Simulation summary

Ba4ZnIn3 (P4/mmm, No. 123)
functional: r2SCAN
mean atomic volume: 37.6 Å³/atom

AlB2-type uranium diboride
functional: r2SCAN
bulk modulus K: 205 GPa
experimental value: bulk modulus 216 GPa

orthorhombic aluminum tungstate
functional: HSEsol
highest zone-centre mode frequency (LO/TO splitting included): 1092 1/cm

C14H26MgO20S2 (P-1, No. 2)
functional: r²SCAN+rVV10 shifted to the HSE06 gap
refractive index for 589 nm light polarised at an angle of 4° to the b-axis: 1.50
refractive index at 589 nm for light polarized at 18° to a: 1.75
refractive index at 589 nm at 23° to the c axis: 1.80

BaCuSi (P6_3/mmc, No. 194)
functional: PBEsol
ρab (phonon-limited, 300 K): 22.55 μΩ-cm
phonon-limited resistivity along the c axis at 300 K: 92.58 μΩ-cm
e-ph coupling constant: 0.486
electron mean free path at 300 K: 4.779 nm

Zn7Ga3 (C2/m)
functional: r2SCAN
absorptive part of the interband relative permittivity at 3 eV: 16
absorptive part of the interband relative permittivity at 5 eV: 2.1

Ba2CaTeO6 (Fm-3m, No. 225)
functional: r2SCAN
maximum polar-mode LO frequency ωLO: 731 1/cm

MoPt4 (I4/m), +0.5% biaxial strain in the (001) plane
functional: r2SCAN
density of states within about 0.2 eV of the Fermi energy: 0.875 states/eV per atom
ΔE vs. the undeformed cell: 0.869 meV atom⁻¹
average in-plane stress (tensile positive): 1.823 GPa

Sr2MgReO6 (I4/m)
functional: r2SCAN
density of states within about 0.2 eV of the Fermi energy: 0.338 states/eV per atom
degree of spin polarisation around EF: 99.44 %
maximum local spin moment: 0.815 μB

antifluorite magnesium germanide (Fm-3m, No. 225)
functional: PET-OMat-S (machine-learned potential)
Voigt–Reuss–Hill shear modulus: 37.05 GPa
polycrystalline Young's modulus (Hill): 89.46 GPa
C11: 103.9 GPa
C12: 24.50 GPa
C44: 35.39 GPa
VRH Poisson's ratio: 0.207
experimental value: shear modulus 46.9 GPa (single crystal, isotropic average of measured single-crystal elastic constants), C11 118 GPa (single crystal, 298 K, adiabatic), C12 23 GPa, C44 47 GPa (single crystal, 298 K, adiabatic)

K2MnO4 (Pnma)
functional: r²SCAN+U
main component Vzz of the EFG tensor at Mn: 9.83 ×10²¹ V/m²
η of the EFG at Mn: 0.05
absolute value of eQV_zz/h at the manganese nucleus: 78.4 MHz
max. NQR freq. (Mn): 23.5 MHz

Cs3Cu2HgCl9 (P-3m1)
functional: r²SCAN+U+rVV10
μ_Cu: 0.25 μB

BeMgCd2TeSe3 (Cm)
functional: PBEsol
heat of formation: -0.66 eV atom⁻¹

zinc-blende boron nitride
functional: r2SCAN
direction-averaged CLTE at 300 K (full QHA with r2SCAN): 1.8 ppm/K
proportion of the positive part of the thermal expansion coefficient α at 300 K cancelled by phonons with Grüneisen parameter γ < 0, from the r2SCAN functional: 0.00 %
experimental value: linear thermal expansion coefficient 1.2 10⁻⁶/K (zinc blende, 300 K)

PbTiO3 (P21/c)
functional: r2SCAN
effective mass of electrons at an angle of 7° to the crystallographic c axis: 0.66 m₀
electron effective mass along b: 1.3 m₀
me* (7° from a*): 1.4 m₀

HfTeSe4 (C2/m)
functional: r²SCAN and r²SCAN+rVV10
low-frequency dielectric constant: 56.2

Co2Pd2Pt3 (Imm2, No. 44)
functional: PBEsol
calculated band-gap energy: 0.00 eV

Li5CoSeO2 (P4/mmm, No. 123)
functional: HSE06
net magnetic moment μ: 0.22 μB per atom

Na2AgRuF8 (Cmmm, No. 65)
functional: r²SCAN shifted to the HSE06 gap
a-axis refractive index at 589 nm: 3.08
refractive index nb at 589 nm: 1.60
refractive index at 589 nm for light polarized along c: 0.12

Sc2IrPt3Sn4 (P-4m2, No. 115)
functional: r2SCAN
nearest-neighbour Pt–Sn distance: 2.53 Å
nearest-neighbour Ir–Sn distance: 2.65 Å
nearest-neighbour Sc–Sn distance: 3.11 Å

TiWMoAl (F-43m), (110) surface, 4.4 Å film
functional: HSE06
calculated band-gap energy: 0.00 eV

MgCu2Zn (P4/mmm, No. 123)
functional: r2SCAN
plasma frequency: 8.66 eV
vF,rms: 12.7 ×10⁵ m/s
product of resistivity and mean free path: 8.44 ×10⁻¹⁶ Ω m²
minimum plasma frequency: 8.48 eV
largest principal value of ωp: 8.75 eV
product of resistivity and electron mean free path along the most favourable axis: 8.27 ×10⁻¹⁶ Ω m²

Cs3Sn4Br12 (Im-3m, No. 229)
functional: r²SCAN+rVV10
DOS at the Fermi level (SOC included): 0.13 per eV per atom

Ba2ZnS3 (Pnma)
functional: PBEsol
effective mass of electrons: 0.55 m₀